Computed values

Task: estimate the r²SCAN result for Pt3Pd3Ge2 (space group No. 47).
Answer: resistivity times mean free path along worst axis 37.5 ×10⁻¹⁶ Ω m²

Task: estimate the r²SCAN result for Rh4TaY2Ge3 (space group No. 115).
Answer: electrons per atom (filled shells, Ge 4s) 1.3, band centre from the Fermi level (filled shells, Ge 4s) -9.56 eV, electrons per atom (filled shells, Ge 4p) 2.9 and band centre from the Fermi level (filled shells, Ge 4p) -3.70 eV

Q: What does DD-RSH-CAM give for substitutional As on the Se site in PtTeSe4 (space group No. 12) (crystallographic site 4i, (x, y, z) = (0.38, 0, 0.09))?
A: The transition level above valence band (0/-1) is 0.00 eV and the transition level below conduction band (0/-1) is 0.32 eV.

Q: What does r²SCAN give for Ru3CoCa2B4 (space group No. 115)?
A: The permittivity at 633 nm (ε1) is 5.1 and the permittivity at 633 nm (ε2) is 10.

Task: estimate the r2SCAN shifted to the HSE06 gap result for niobium(IV) oxide (NbO2) (space group No. 88).
Answer: calculated onset above band gap 0.32 eV, onset of direct absorption at 10 per μm 1.69 eV, direct absorption at 589 nm 37 per μm and efficiency of an ideal solar cell 0.5 μm thick by direct absorption 23.2 %

Q: What does r2SCAN+rVV10 give for HfB12(111) on an Ir(111) substrate?
A: The work of separation is 5.77 J/m², the shortest distance across is 2.12 Å and the contact potential is 0.55 eV.

Q: What does r²SCAN give for Li4O3 (space group No. 160)?
A: The size of the spin polarisation at Fermi level is 22 %.

Task: estimate the HSE06 result for Ca(BC4N4)2·3H2O (space group No. 2).
Answer: calculated band gap 7.30 eV

Q: What does r²SCAN give for WRu2Zn (space group P4/mmm)?
A: The nearest neighbours (Ru–Zn) is 2.64 Å and the nearest neighbours (W–Ru) is 2.64 Å.

Q: What does r²SCAN give for CaWN3 (space group C2/m)?
A: The density is 6.10 g/cm³, the energy above competing phases is 105 meV/atom and the cohesive energy is 5.68 eV/atom.

Q: What does r2SCAN+rVV10 give for C8H7ClO2S (space group No. 14)?
A: The electrons per atom (filled shells, C 2p) is 2.7, the band centre from the valence band top (filled shells, C 2p) is -5.41 eV, the electrons per atom (filled shells, H 1s) is 0.6, the band centre from the valence band top (filled shells, H 1s) is -6.51 eV, the electrons per atom (filled shells, O 2p) is 4.5 and the band centre from the valence band top (filled shells, O 2p) is -5.36 eV.

Q: What does r²SCAN give for CuAu-ordered CuInS2 (space group P-4m2)?
A: The rms displacement along one axis at 298 K (Cu) is 0.133 Å, the rms displacement along one axis at 298 K (In) is 0.103 Å and the rms displacement along one axis at 298 K (S) is 0.100 Å.

Task: estimate the r²SCAN result for the (111) surface of NaBa2OsO6 (space group Fm-3m) (ending in half a plane of Na over Ba).
Answer: surface energy 0.74 J/m2

Task: estimate the SevenNet-0+D3(BJ) (machine-learned potential) result for KNaLiAu3P2 (space group R3m) (remark: doubtful: the cell and its end members may not have kept one structure).
Answer: energy of mixing from KNa2Au3P2 and KLi2Au3P2 in the R-3m structure 5.668 meV/atom

Q: What does r²SCAN give for Rh9VTi2 (space group No. 123)?
A: The permittivity at 633 nm (ε1) is -0.56 and the permittivity at 633 nm (ε2) is 49.

Task: estimate the r2SCAN+rVV10 result for indium monobismuthide (InBi) (space group No. 87).
Answer: volume 29.7 Å³/atom
Experimentally, InBi (P4/nmm) has a volume of 29.88 Å³/atom (diffraction).

Q: What does r²SCAN give for BaLa2MgRu (space group P4/mmm)?
A: The interband ε2 (3 eV) is 9.6 and the interband ε2 (5 eV) is 5.4.

Q: What does r²SCAN give for a random alloy of ScV0.75As0.25O4 (space group I41/amd)?
A: The energy of formation is -2.97 eV/atom.

Q: What does r²SCAN give for the (10-11) surface plane of magnesium hexafluorogermanate (MgGeF6) (space group No. 148) (outermost layer a half layer of Mg, subsurface F)?
A: The calculated gap at face is 6.10 eV.

Task: estimate the PET-OMAD-S (machine-learned potential) result for KLuRuH6 (space group F-43m).
Answer: lowest optical phonon at the zone centre (negative if imaginary) 44.14 cm⁻¹

Task: estimate the r2SCAN+rVV10 result for Cd2TeSe (space group P-4m2).
Answer: specific heat at 300 K 0.225 J/(g K)

Q: What does r²SCAN give for TaNdNaKO5 (space group No. 129)?
A: The strongest infrared line is 342 cm-1, the strongest infrared line's intensity is 2073 km/mol, the total infrared intensity is 5431 km/mol and the highest polar longitudinal frequency is 850 cm-1.

Task: estimate the r²SCAN result for Zn2Ag3Mg4 (space group No. 12).
Answer: interband ε2 (0.5 eV) 82, interband ε2 (0.75 eV) 32, interband ε2 (1 eV) 20, interband ε2 (1.25 eV) 19, interband ε2 (1.5 eV) 28 and interband ε2 (2 eV) 20

Task: estimate the r²SCAN result for AlMo2Sc (space group No. 99).
Answer: absorption of a small sphere in water (400 to 700 nm) 9.6 μm²/μm³ and absorption of a small sphere in water (700 to 1350 nm) 3.0 μm²/μm³